DFT results

When CrKF₃ (Pnma, no. 62) is calculated with HSE06, the calculated bandgap energy is 3.8 eV.

We ran r²SCAN on Al₂Th (Fd-3m, no. 227) and found that its calculated bandgap energy is 0.0 eV.

We ran r2SCAN and r2SCAN+rVV10 on chalcopyrite InLiSe₂ and found that its max. EO coefficient r_ij is 3.78 pm/V, its max. electro-optic FOM (n³r) is 45.9 pm/V and its maximum n³r/ε with ε along the applied field is 5.39 pm/V.

When Al₂Te₅ (Cmc2₁, no. 36) (biaxially strained by -1% in the (001) plane) is calculated with HSE06+D3, the cell volume per atom is 33 A^3/atom.

When USrNa₂S₄ (I-4m2, no. 119) is calculated with r²SCAN, the energy above the hull (EAH) is 48 meV atom⁻¹, the energy of cohesion is 4.51 eV atom⁻¹, the ρ_calc is 4.23 g/cm³ and the E_form (SOC) is -1.855 eV atom⁻¹.

We ran r²SCAN on PdPt7 (Fm-3m) and found that its shear modulus μ is 59.6 GPa, its Young's modulus is 166 GPa, its ν is 0.39, its ρ_calc is 20.1 g/cm³ and its bulk modulus (K) is 254 GPa.

When In₂HgNa₂Br₆ (C2/m, no. 12) is calculated with r2SCAN+rVV10, the V_zz at the Na nucleus is -0.68 ×10²¹ V/m², the electric field gradient asymmetry η at the sodium nucleus is 0.35, the unsigned quadrupole coupling constant (QCC) of Na is 1.70 MHz, the highest zero-field quadrupole resonance frequency of the Na nuclei is 0.867 MHz, the V_zz at the In nucleus is -15.1 ×10²¹ V/m² and the electric field gradient asymmetry η at the indium nucleus is 0.13.

We ran mBEEF on Co₉TiTa₂ (P-3m1, no. 164) (biaxially strained by +1.5% in the (0001) plane) and found that its electronic density of states near the Fermi level (within about 0.4 eV) is 0.749 states/eV per atom.

When a neutral Te vacancy (site 2 of 3) in Mg2Zn3S2Te3 (Cm) (30-atom cell) is calculated with HSE06, the calculated largest eigenvalue gap in the neighborhood of the Fermi level is 1.357 eV and the calculated highest occupied to lowest unoccupied eigenvalue gap is 1.357 eV.

When FeB (P-6m2) is calculated with HSE06, the cell volume per atom is 8 A^3/atom. Experiment gives FeB (Pnma) a volume of 8.23 Å³/atom (300 K, diffraction).

When GaSiSe (R-3m, no. 166) is calculated with r2SCAN+rVV10, the √⟨u²⟩ per Cartesian component for Ga at 298 K is 0.100 Å, the √⟨u²⟩ per Cartesian component for Si at 298 K is 0.091 Å and the √⟨u²⟩ per Cartesian component for Se at 298 K is 0.097 Å.

When TlAcTiS4 (P21/m) is calculated with r2SCAN+rVV10, the number of electrons in occupied 6s states per Tl atom is 1.9, the centre of gravity of the occupied Tl 6s states with respect to the top of the valence band is -3.48 eV, the number of electrons in occupied 6p states per Tl atom is 0.8, the number of electrons in occupied 6d states per Ac atom is 1.8, the number of electrons in occupied 5f states per Ac atom is 0.5 and the centre of gravity of the occupied Ac 5f states with respect to the top of the valence band is -2.99 eV.

We ran r2SCAN+rVV10 on BaCaNi (P21/m) and found that its ρ × λ (worst axis) is 48.2 ×10⁻¹⁶ Ω m².

We ran r²SCAN on RhSc₆As₂ (P-62m, no. 189) and found that its μ_0M_s is 0.24 T and its DOS spin polarization at E_F is 38 %.

When CaSO₄ (I4₁/amd, no. 141) is calculated with r²SCAN, the elastic stiffness constant C11 is 150 GPa, the elastic stiffness constant C12 is 13.9 GPa, the elastic stiffness constant C13 is 52.3 GPa, the elastic stiffness constant C33 is 228 GPa, the elastic stiffness constant C44 is 45.5 GPa and the elastic stiffness constant C66 is 6.9 GPa.

We ran HSE06 on a V_O center in a-Nb₂₈.₅₇O₇₁.₄₃ (at.%) (average over sites) (remark: this method failed its lab check; a learned potential made the glass; only 2 of 6 sites gave a value) and found that its Anderson effective correlation energy U for the +1 charge state is -0.10 eV.

When PbRhZrLi (F-43m, no. 216) is calculated with r²SCAN, the calculated direct band gap is 1.955 eV.

When an As_Se center in Zn₂TeSe (P-4m2, no. 115) is calculated with r2SCAN+rVV10, against HSE06's band edges, the distance of the deepest charge transition level from the closer band edge is 0.34 eV and the dopant acceptor ionisation energy from the valence-band edge is 0.34 eV.

When γ-WO₃ is calculated with HSE06 (remark: doubtful: the cells may differ in a second way, such as a distortion that only some of them made, so their differences needn't come from the stated change), the lowest zone-center optical phonon frequency (negative if imaginary) is 34.82 cm-1.

When Ba6In5N (R-3c) is calculated with r²SCAN, the mean atoms-in-molecules (AIM) charge on Ba is 1.16 e, the mean atoms-in-molecules (AIM) charge on In is -1.02 e and the mean atoms-in-molecules (AIM) charge on N is -1.87 e.

When BeCd3S2Se2 (R3m) (+0.5% biaxial strain in the (10-10) plane) is calculated with r²SCAN, the lowest zone-center optical phonon frequency (negative if imaginary) is 29.00 cm-1.

When PbCd₃C₄O₁₂ (R32, no. 155) is calculated with r2SCAN shifted to the HSE06 gap + spin-orbit coupling, the long-wavelength index of refraction is 1.79, the electronic dielectric constant is 3.22, the n at 589 nm is 1.82, the Δn(λ → ∞) is 0.187, the double refraction for 589 nm light is 0.201 and the Abbe number is 38.

When a (100) slab of Zn₄Rh₂Mg₃ (C2/m, no. 12) (12.5 Å thick layer) is calculated with PBEsol, the WF is 3.9 eV.

We ran r2SCAN+rVV10 on PdPS (Pbcn, no. 60) and found that its cell volume per atom is 18 A^3/atom.